{"compound": "orthorhombic C1 Si1 W2", "space_group": "Imm2, orthorhombic", "method": "HSE06", "volume [Å³/atom]": 12.6}
{"compound": "rhombohedral S2 Sb2 Se1", "space_group": "R-3m, rhombohedral", "method": "r2SCAN+rVV10", "volume [Å³/atom]": 25.3}
{"compound": "Ag3TaTe4", "space_group": "P-43m", "method": "r2SCAN+rVV10", "volume [Å³/atom]": 32.0}
{"compound": "tetragonal ordered Mg0.5Zn0.5PbAs2", "space_group": "I-4, tetragonal", "system": "[100] axis strained uniaxially by +1.2%", "method": "PET-OMat-S (machine-learned potential)", "volume [Å³/atom]": 29.0}
{"compound": "trigonal Al1 Ni1", "space_group": "P3m1, trigonal", "method": "EAM (force field)", "volume [Å³/atom]": 12.5, "experimental value": "Al1 Ni1 (Pm-3m): volume = 11.96 Å³/atom (diffraction)"}
{"compound": "triclinic Co7 Cu1 Mo8 O48 Sr16", "space_group": "P-1, triclinic", "method": "r2SCAN+U", "volume [Å³/atom]": 12.4}
{"compound": "tetragonal Ag1 Cu8", "space_group": "I4/mmm, tetragonal", "method": "HSE06", "volume [Å³/atom]": 12.7}
{"compound": "trigonal Bi4 Cu1 Te7", "space_group": "P-3m1, trigonal", "method": "r2SCAN+rVV10", "volume [Å³/atom]": 32.1}
{"compound": "monoclinic Li2 O4 Rb2 Si1", "space_group": "C2/m, monoclinic", "method": "optB88-vdW", "volume [Å³/atom]": 12.1}
{"compound": "cubic C1 Se2", "space_group": "Pa-3, cubic", "method": "vdW-DF2", "volume [Å³/atom]": 33.2}
{"compound": "Sc3AuGe3", "space_group": "C2/m", "method": "r2SCAN", "volume [Å³/atom]": 18.9}
{"compound": "trigonal Ca(SCN)2·4H2O", "space_group": "P3221, trigonal", "method": "r2SCAN+rVV10", "volume [Å³/atom]": 11.7, "experimental value": "volume = 12.19 Å³/atom (293 K, diffraction)"}
{"compound": "Hg2Zn3SeS2Te2", "space_group": "Cm", "method": "vdW-DF2", "volume [Å³/atom]": 29.6}
{"compound": "trigonal Al3 As2 N1", "space_group": "P-3m1, trigonal", "method": "r2SCAN", "volume [Å³/atom]": 14.6}
{"compound": "tetragonal Ag1 Al3 As2 Se2", "space_group": "P-4m2, tetragonal", "method": "r2SCAN", "volume [Å³/atom]": 23.7}
{"compound": "AgIn0.375Ga0.625Se2", "space_group": "I-42d, tetragonal", "system": "randomly mixed alloy", "method": "r2SCAN+rVV10", "volume [Å³/atom]": 25.6}
{"compound": "orthorhombic Li4 O4 Sn1", "space_group": "Cmcm, orthorhombic", "method": "r2SCAN", "volume [Å³/atom]": 10.4}
{"compound": "YSc6Zr2", "space_group": "P-6m2", "method": "r2SCAN", "volume [Å³/atom]": 25.6}
{"compound": "monoclinic F5 Ra1 Yb1", "space_group": "C2/c, monoclinic", "method": "r2SCAN", "volume [Å³/atom]": 15.4}
{"compound": "Y3Ni2Zn", "space_group": "P4/mmm", "method": "r2SCAN", "volume [Å³/atom]": 20.2}
{"compound": "rhombohedral Al5 As5 Bi2 In2", "space_group": "R3m, rhombohedral", "method": "r2SCAN", "volume [Å³/atom]": 26.9}
{"compound": "monoclinic Li3 P1 S1 Se3", "space_group": "Cm, monoclinic", "method": "r2SCAN", "volume [Å³/atom]": 22.1}
{"compound": "Mg2Ru5GaB2", "space_group": "Pmc21", "method": "r2SCAN", "volume [Å³/atom]": 12.8}
{"compound": "Ge3SiC", "space_group": "Ima2", "method": "r2SCAN", "volume [Å³/atom]": 17.9}
{"compound": "tetragonal Ag4 Ba2 P1 Sn3", "space_group": "P-4m2, tetragonal", "method": "r2SCAN", "volume [Å³/atom]": 25.8}
{"compound": "Ti6Mn3TlIn2", "space_group": "Cmmm", "method": "HSE06", "volume [Å³/atom]": 15.9}
{"compound": "orthorhombic Cu1 K1 S1", "space_group": "Pnma, orthorhombic", "method": "PET-OMAD-S (machine-learned potential)", "volume [Å³/atom]": 28.7}
{"compound": "trigonal Au1 Co1 In3", "space_group": "P3m1, trigonal", "system": "at a pressure of 6 GPa", "method": "r2SCAN", "volume [Å³/atom]": 18.6}
{"compound": "La2Pd4Si3P", "space_group": "P4mm", "method": "r2SCAN", "volume [Å³/atom]": 18.1}
{"compound": "rhombohedral Ni1 Os3 Sc2", "space_group": "R-3m, rhombohedral", "method": "r2SCAN", "volume [Å³/atom]": 15.8}
{"compound": "ZrAuCu4", "space_group": "F-43m", "system": "+0.8% biaxial strain in the (111) plane", "method": "PBEsol", "volume [Å³/atom]": 13.7}
{"compound": "langasite-type Ca3Al3Si2TaO14", "method": "PBEsol", "volume [Å³/atom]": 11.8}